First-principles data

DFT (PBEsol) gives NbWMo₂ (space group P4/mmm, no. 123) a lowest zone-centre optic mode frequency (negative when imaginary) of 151.1 cm-1, a mean linear thermal expansivity at 300 K of 4.902 10⁻⁶/K, a CTE perpendicular to c at 300 K of 4.825 10⁻⁶/K, a CTE ∥ c at 300 K of 5.055 10⁻⁶/K, a Grüneisen parameter at 300 K of 1.604 and a Cp (300 K) of 94.80 J/(mol K). PBEsol+DMFT gives MgTiAuZn (space group F-43m, no. 216) (cell parameters taken from MgZrAuZn) an electronic specific heat coefficient Cel/T of 7.612 mJ/(mol K²). Experiment gives Pd4Se (P-421c) a standard entropy of 200.1 J/(mol K) (298.15 K, adiabatic calorimetry). r2SCAN meta-GGA predicts that Pd4Se (space group P-421c) has a vibrational contribution to the entropy at 50 K of 26.5 J/(mol K), a vibrational contribution to the entropy at 100 K of 77.0 J/(mol K), a vibrational contribution to the entropy at 200 K of 150.5 J/(mol K), a vibrational contribution to the entropy at 298 K of 197.5 J/(mol K), a vibrational contribution to the entropy at 600 K of 283.0 J/(mol K) and a vibrational contribution to the entropy at 1000 K of 346.5 J/(mol K). r2SCAN meta-GGA predicts that Sc₂HfNi₄Ge₂Si₂ (space group Immm, no. 71) has an E_hull of 12 meV/atom, a cohesion energy of 5.38 eV/atom, a total DOS at the Fermi energy of 0.54 per eV per atom, a Sommerfeld constant without mass enhancement of 14.0 mJ/(mol K²), a volumetric mass density of 7.43 g/cm³ and an E_form (SOC) of -0.825 eV/atom. DFT (PBEsol) gives HgCdS₂ (space group P3m1, no. 156) a lowest zone-centre optic mode frequency (negative when imaginary) of 32.56 cm-1, a mean linear thermal expansivity at 300 K of 3.173 10⁻⁶/K, a CTE perpendicular to c at 300 K of 2.532 10⁻⁶/K, a CTE ∥ c at 300 K of 4.455 10⁻⁶/K, a Grüneisen parameter at 300 K of 0.375 and a Cp (300 K) of 93.36 J/(mol K). r2SCAN meta-GGA predicts that Sr₂Pt₃Cu (space group R-3m, no. 166) has an E_hull of 9 meV/atom, a cohesion energy of 4.87 eV/atom, a total DOS at the Fermi energy of 0.49 per eV per atom, a Sommerfeld constant without mass enhancement of 6.90 mJ/(mol K²), a volumetric mass density of 11.72 g/cm³ and an E_form (SOC) of -0.745 eV/atom. r2SCAN+rVV10 gives BaGdCl₅ (space group C2/c, no. 15) a heat capacity at 50 K and constant volume of 61.6 J/(mol K), a heat capacity at 100 K and constant volume of 120.4 J/(mol K), a heat capacity at 200 K and constant volume of 156.8 J/(mol K), a heat capacity at 298 K and constant volume of 166.6 J/(mol K), a heat capacity at 600 K and constant volume of 172.2 J/(mol K) and a heat capacity at 1000 K and constant volume of 173.6 J/(mol K). PET-OMAD-S (machine-learned potential) gives InGa2Sb3 (space group Imm2) a lowest zone-centre optic mode frequency (negative when imaginary) of 41.06 cm-1, a mean linear thermal expansivity at 300 K of 6.191 10⁻⁶/K, a Grüneisen parameter at 300 K of 0.645, a Cp (300 K) of 144.36 J/(mol K) and an entropy at 298.15 K of 248.22 J/(mol K). PBEsol+DMFT predicts that Ti4IrAl5 (space group P4/mmm) has an electronic specific heat coefficient Cel/T of 28.50 mJ/(mol K²). r2SCAN, harmonic gives pyrite-type ZnSe₂ a vibrational entropy S_vib at 298 K (r2SCAN) of 117.0 J/(mol K), a highest zone-centre mode frequency from r²SCAN, neglecting LO–TO splitting of 274 cm-1, a r2SCAN most negative phonon frequency (0 if no imaginary modes) of 0 cm-1, a frequency of the lowest-lying optic mode at the Brillouin-zone centre (r²SCAN, imaginary taken as negative) of 58 cm-1, a r²SCAN mean phonon frequency of 134 cm-1 and an E_ZPE (r2SCAN) of 24.9 meV/atom. PBEsol+DMFT predicts that TiZrCN (space group P4mm) has an electronic specific heat coefficient Cel/T of 2.584 mJ/(mol K²). r2SCAN meta-GGA gives CaO₂ (space group C2/c, no. 15) a heat capacity at 50 K and constant volume of 5.1 J/(mol K), a heat capacity at 100 K and constant volume of 23.7 J/(mol K), a heat capacity at 200 K and constant volume of 48.9 J/(mol K), a heat capacity at 298 K and constant volume of 59.4 J/(mol K), a heat capacity at 600 K and constant volume of 69.9 J/(mol K) and a heat capacity at 1000 K and constant volume of 72.9 J/(mol K). r2SCAN meta-GGA predicts that TbMn2Si2 (space group I4/mmm) has an E_hull of 0.0 meV/atom, a total DOS at the Fermi energy of 0.62 per eV per atom, a Sommerfeld constant without mass enhancement of 7.25 mJ/(mol K²), a volumetric mass density of 6.49 g/cm³ and a net moment of the non-4f electrons of 0.00 μB per formula unit. r2SCAN meta-GGA predicts that BiRu₂O₇ (space group I2₁2₁2₁, no. 24) has an E_hull of 94 meV/atom, a cohesion energy of 4.46 eV/atom, a total DOS at the Fermi energy of 0.17 per eV per atom, a Sommerfeld constant without mass enhancement of 3.9 mJ/(mol K²), a volumetric mass density of 6.58 g/cm³ and an E_form (SOC) of -0.939 eV/atom. PBEsol+DMFT predicts that Ru₃CoAgAl₄ (space group Fmm2, no. 42) (+1.2% equibiaxial strain in (001)) has an electronic specific heat coefficient Cel/T of 45.675 mJ/(mol K²). r2SCAN meta-GGA predicts that Pd₅Al₃ (space group Cmmm, no. 65) has a lowest zone-centre optic mode frequency (negative when imaginary) of 49.09 cm-1, a mean linear thermal expansivity at 300 K of 11.85 10⁻⁶/K, a Grüneisen parameter at 300 K of 2.323, a Cp (300 K) of 192.08 J/(mol K) and an entropy at 298.15 K of 256.56 J/(mol K). r2SCAN meta-GGA predicts that BaSrZn₂Ga₂ (space group P-3m1, no. 164) has an E_hull of 29 meV/atom, a cohesion energy of 2.47 eV/atom, a total DOS at the Fermi energy of 0.48 per eV per atom, a Sommerfeld constant without mass enhancement of 6.72 mJ/(mol K²) and a volumetric mass density of 5.12 g/cm³. PBEsol+DMFT predicts that VRuIrGa (space group F-43m) has an electronic specific heat coefficient Cel/T of 20.524 mJ/(mol K²). r2SCAN meta-GGA gives Mg₂Co₃Sb (space group R-3m, no. 166) an E_hull of 223 meV/atom, a cohesion energy of 3.35 eV/atom, a total DOS at the Fermi energy of 0.42 per eV per atom, a Sommerfeld constant without mass enhancement of 5.88 mJ/(mol K²), a volumetric mass density of 6.26 g/cm³ and an E_form (SOC) of 0.009 eV/atom. r2SCAN meta-GGA gives YbZnIn (space group P63/mmc) an E_hull of 13 meV/atom, a cohesion energy of 2.44 eV/atom, a total DOS at the Fermi energy of 0.68 per eV per atom, a Sommerfeld constant without mass enhancement of 4.80 mJ/(mol K²), a volumetric mass density of 8.62 g/cm³ and an E_form (SOC) of -0.489 eV/atom. r2SCAN meta-GGA gives RuAl₃ (space group Pm-3n, no. 223) a lowest zone-centre optic mode frequency (negative when imaginary) of 144.3 cm-1, a mean linear thermal expansivity at 300 K of 11.06 10⁻⁶/K, a Grüneisen parameter at 300 K of 2.039, a Cp (300 K) of 90.80 J/(mol K) and an entropy at 298.15 K of 104.60 J/(mol K). r2SCAN meta-GGA predicts that NbCo₄Ni (space group F-43m, no. 216) has an E_hull of 80 meV/atom, a cohesion energy of 5.01 eV/atom, a total DOS at the Fermi energy of 1.18 per eV per atom, a Sommerfeld constant without mass enhancement of 16.68 mJ/(mol K²) and a volumetric mass density of 8.94 g/cm³. r2SCAN meta-GGA predicts that Ca₃YV₄O₁₂ (space group Pm, no. 6) has an E_hull of 0.0 meV/atom, a cohesion energy of 6.26 eV/atom, a total DOS at the Fermi energy of 0.09 per eV per atom, a Sommerfeld constant without mass enhancement of 4.2 mJ/(mol K²) and a volumetric mass density of 4.66 g/cm³. r2SCAN meta-GGA gives CoRh₂IrAl₄ (space group R-3m, no. 166) an E_hull of 22 meV/atom, a cohesion energy of 5.61 eV/atom, a total DOS at the Fermi energy of 0.28 per eV per atom, a Sommerfeld constant without mass enhancement of 5.28 mJ/(mol K²), a volumetric mass density of 9.06 g/cm³ and an E_form (SOC) of -0.960 eV/atom. r2SCAN meta-GGA predicts that Ba2Ga7Sn (space group P-4m2) has an E_hull of 18 meV/atom, a cohesion energy of 3.20 eV/atom, a total DOS at the Fermi energy of 0.26 per eV per atom, a Sommerfeld constant without mass enhancement of 6.1 mJ/(mol K²), a volumetric mass density of 6.21 g/cm³ and an E_form (SOC) of -0.479 eV/atom. Experimentally, TeO2 (Pbca) has a standard entropy of 16.8 cal/(mol K) (tellurite, 298.15 K). r2SCAN+rVV10 predicts that beta-TeO2 (space group Pbca) has a vibrational contribution to the entropy at 50 K of 8.1 J/(mol K), a vibrational contribution to the entropy at 100 K of 21.6 J/(mol K), a vibrational contribution to the entropy at 200 K of 46.5 J/(mol K), a vibrational contribution to the entropy at 298 K of 67.2 J/(mol K), a vibrational contribution to the entropy at 600 K of 111.9 J/(mol K) and a vibrational contribution to the entropy at 1000 K of 148.5 J/(mol K). r2SCAN meta-GGA predicts that Y₃CrS₆ (space group Pnnm, no. 58) has a heat capacity at 50 K and constant volume of 42 J/(mol K), a heat capacity at 100 K and constant volume of 124 J/(mol K), a heat capacity at 200 K and constant volume of 203 J/(mol K), a heat capacity at 298 K and constant volume of 226 J/(mol K), a heat capacity at 600 K and constant volume of 243 J/(mol K) and a heat capacity at 1000 K and constant volume of 247 J/(mol K). r2SCAN, harmonic predicts that Mg₃HfNi₈Ga₄ (space group Pm-3m, no. 221) has a ratio of upper to lower edge energy of the lowest-energy phonon gap with the r2SCAN meta-GGA (taken as 1 if gapless) of 1.39, an E_ZPE (r2SCAN) of 33.2 meV/atom and a vibrational entropy S_vib at 298 K (r2SCAN) of 515 J/(mol K). r2SCAN meta-GGA gives Fe₈GaGe₂ (space group Immm, no. 71) an E_hull of 97 meV/atom, a cohesion energy of 4.35 eV/atom, a total DOS at the Fermi energy of 0.50 per eV per atom, a Sommerfeld constant without mass enhancement of 13.1 mJ/(mol K²) and a volumetric mass density of 7.78 g/cm³. r2SCAN+rVV10 predicts that Sr₇Sb₃O₂ (space group I4/mmm, no. 139) has an E_hull of 53 meV/atom, a cohesion energy of 4.12 eV/atom, a total DOS at the Fermi energy of 0.29 per eV per atom, a Sommerfeld constant without mass enhancement of 8.3 mJ/(mol K²), a volumetric mass density of 4.88 g/cm³ and an E_form (SOC) of -1.814 eV/atom. r2SCAN meta-GGA predicts that Y₃Pt₂Au (space group Cmmm, no. 65) has an E_hull of 72 meV/atom, a cohesion energy of 5.68 eV/atom, a total DOS at the Fermi energy of 0.59 per eV per atom, a Sommerfeld constant without mass enhancement of 8.34 mJ/(mol K²), a volumetric mass density of 10.87 g/cm³ and an E_form (SOC) of -1.137 eV/atom. r2SCAN meta-GGA predicts that Ti₅PtZn₂ (space group I4/mmm, no. 139) has an E_hull of 94 meV/atom, a cohesion energy of 4.39 eV/atom, a total DOS at the Fermi energy of 0.85 per eV per atom, a Sommerfeld constant without mass enhancement of 16.00 mJ/(mol K²), a volumetric mass density of 7.43 g/cm³ and an E_form (SOC) of -0.387 eV/atom.